When OsSi (P213, 8 atoms per cell, powder) is measured, the conventional cell volume is 106 Å³.
Researchers measured Zn4B6SO12 (I-43m, 46 atoms per cell, 80 K, diffraction) and found that its conventional cell volume is 445 Å³.
Researchers measured Cr3Ir (A15, Pm-3n, Z = 2) and found that its conventional cell volume is 102 Å³.
Researchers measured CeB2C (ThB2C type, R-3m, hexagonal axes, 36 atoms per cell, powder) and found that its conventional cell volume is 426 Å³.
Researchers measured Ca (β, bcc, Im-3m, 2 atoms per cell, above 443 C) and found that its conventional cell volume is 90 Å³.
When Tl2Te (C2/c, Z = 44, 293 K, diffraction) is measured, the conventional cell volume is 4310 Å³.
Researchers measured YSi2 (alpha-ThSi2 type, I41/amd, 12 atoms per cell) and found that its conventional cell volume is 219 Å³.
When GeO2 (α-quartz type, P3121, 9 atoms per cell, 299 K) is measured, the conventional cell volume is 122 Å³.
When MnCuSb (F-43m, 12 atoms per cell, X-ray powder diffraction) is measured, the conventional cell volume is 227 Å³.
When C2H3N5 (P212121, 80 atoms per cell, 294 K, diffraction) is measured, the conventional cell volume is 848 Å³.
When NdGa (Cmcm, Z = 4, diffraction) is measured, the conventional cell volume is 208 Å³.
Researchers measured NaMgF3 (Pnma, 20 atoms per cell, 150 K, diffraction) and found that its conventional cell volume is 224 Å³.
Researchers measured YBa2Cu3O6 (tetragonal, P4/mmm, 12 atoms per cell, oxygen-deficient) and found that its conventional cell volume is 176 Å³.
Researchers measured Fe(OH)2 (P-3m1, Z = 1) and found that its conventional cell volume is 42 Å³.
Researchers measured Al2P3H3O9 (P63/m, 34 atoms per cell, 293 K, diffraction) and found that its conventional cell volume is 379 Å³.
When BPO4 (tetragonal, I-4, 12 atoms per cell) is measured, the conventional cell volume is 125 Å³.
Researchers measured Hf2Rb(PO4)3 (rhombohedral, R-3c, hexagonal axes, 108 atoms per cell) and found that its conventional cell volume is 1570 Å³.
Researchers measured ScP3O9 (I-43d, 208 atoms per cell, diffraction) and found that its conventional cell volume is 2960 Å³.
When C10H8ClO2S (P-1, 44 atoms per cell, 150 K, diffraction) is measured, the conventional cell volume is 471 Å³.
When NdTe2 (P4/nmm, 6 atoms per cell, diffraction) is measured, the conventional cell volume is 176 Å³.
Researchers measured NpFe2 (Laves phase, Fd-3m, 24 atoms per cell, polycrystal) and found that its conventional cell volume is 365 Å³.
Researchers measured CuAgH12C3S3N7 (C2/m, Z = 4, 298 K, diffraction) and found that its conventional cell volume is 1300 Å³.
When La2InCuSe5 (Pnma, Z = 4, 295 K, diffraction) is measured, the conventional cell volume is 873 Å³.
When NaAlH4 (scheelite type, I41/a, Z = 4) is measured, the conventional cell volume is 287 Å³.